Ga$_{2}$Al$_{2}$N$_{3}$As (space group P1), Si replacing As (next to 1 Al and 3 Ga), 1 in every 4 substituted by r2SCAN -> density of states within about 0.4 eV of the Fermi level 0.043 states/eV per atom
VO2 (space group Pnma) by r²SCAN+U -> volume 11.0 Å³ per atom; vs experimental value: VO2 (P21/c): volume = 9.79 Å³/atom (diffraction)